| formula | space group | theory | remark | predicted energy of the 5d–4f luminescence of Ce³⁺ [eV] |
|---|---|---|---|---|
| C2Gd2O7 | P321 | an estimate of Ce³⁺'s light (PBEsol ΔSCF and a learned potential's force constants, scaled to measurement) | in a strongly distorted host | 3.35 |
| SrAlSiN3 | P21 | an estimate of Ce³⁺'s light (r²SCAN+U ΔSCF and a learned potential's force constants, scaled to measurement) | - | 2.39 |